Computed values

| formula | symmetry | system | functional | remark | result | expt. |
|---|---|---|---|---|---|---|
| LiMg4Os2H13 | P63/mmc | interstitial Mg, in equilibrium with the phases into which the crystal would decompose | r2SCAN with HSE06 band edges | further charges may be stable | formation energy with Fermi level at valence band top (charge +2) -5.38 eV; formation energy with Fermi level at valence band top (charge 0) 2.19 eV | - |
| ScTi4N5 | C2/m | - | r²SCAN | - | formation energy -1.99 eV per atom | - |
| ScZrNi | Pnma | - | r²SCAN | - | field gradient Vzz (Sc) -1.43 ×10²¹ V/m²; field gradient's asymmetry (Sc) 0.16; quadrupole coupling size (Sc) 7.62 MHz; highest NQR line (Sc) 1.63 MHz; field gradient Vzz (Zr) 4.89 ×10²¹ V/m²; field gradient's asymmetry (Zr) 0.38 | - |
| La8As3Te4S | R-3m | - | r2SCAN+rVV10 | - | interband ε2 (3 eV) 5.4; interband ε2 (5 eV) 8.5 | - |
| Y2ZnTiO6 | P21/c | - | r²SCAN | - | energy above hull 24 meV/atom; cohesive energy 6.44 eV/atom; density 5.65 g/cm³ | - |
| inverse spinel magnesium indium sulfide | Imma | - | SCAN | - | formation energy -1.03 eV per atom | - |
| Co2IrAl4 | R-3m | - | r²SCAN | - | reflectance (450 nm) 41 %; reflectance (550 nm) 46 %; reflectance (633 nm) 49 %; reflectance (650 nm) 51 % | - |
| RbMnAs | P4/nmm | - | optB88-vdW | - | density of states within about 0.4 eV of the Fermi level 0.477 states/eV per atom; largest spin moment on one atom 3.180 μB | ordered moment = 4.05 μB (powder, for Mn, 10.6 K, neutron diffraction) |
| RbNa2AgO2 | Pnnm | - | r²SCAN | - | energy above hull 12 meV/atom; cohesive energy 3.01 eV/atom; density 3.98 g/cm³ | - |
| CuInSeS | I212121 | (101) surface, ending in S over In, from the bulk band edges | r²SCAN | - | surface ionization energy 5.33 eV | - |
| Ni3Sn4 (001) (C2/m)/PbTiO3 (100) (Pm-3m) interface | - | - | r2SCAN+rVV10 | - | shortest distance across 1.96 Å; interface dipole 0.496 eV | - |
| Ni3Si on Si (111), with B segregated at the interface | - | - | r²SCAN | - | interface energy 0.60 J/m² | - |
| In6MoO12 | R-3 | In vacancy (V_In) | r2SCAN with HSE06 band edges | further charges may be stable | transition level above valence band (+2/-3) 1.77 eV; transition level below conduction band (+2/-3) 1.89 eV | - |
| TiNb3Se6 | P6_322 | double counting: fixed, bands: pbesol, kelvin: 600 | PBEsol+DMFT at 600 K with a fixed double counting, paramagnetic | - | paramagnet's gap by DMFT 0.0 eV; mass enhancement by DMFT 2.91; electronic heat capacity coefficient γ by DMFT, per formula unit 99.7 mJ/(mol K²); paramagnet's largest lasting local moment along one axis by DMFT 1.03 μB; largest instantaneous local moment along one axis by DMFT 1.69 μB | - |
| Fr2LiBiI6 | Fm-3m | - | r2SCAN+rVV10 | - | field gradient Vzz (Fr) 0.00 ×10²¹ V/m²; field gradient Vzz (Li) 0.00 ×10²¹ V/m²; field gradient Vzz (Bi) 0.00 ×10²¹ V/m²; field gradient Vzz (I) 38.7 ×10²¹ V/m²; field gradient's asymmetry (I) 0.00; quadrupole coupling size (I) 644 MHz | - |
| tellurium dioxide | Ima2 | - | MS1 | - | volume 17.5 Å³ per atom | TeO2 (P41212): volume = 14.66 Å³/atom (diffraction) |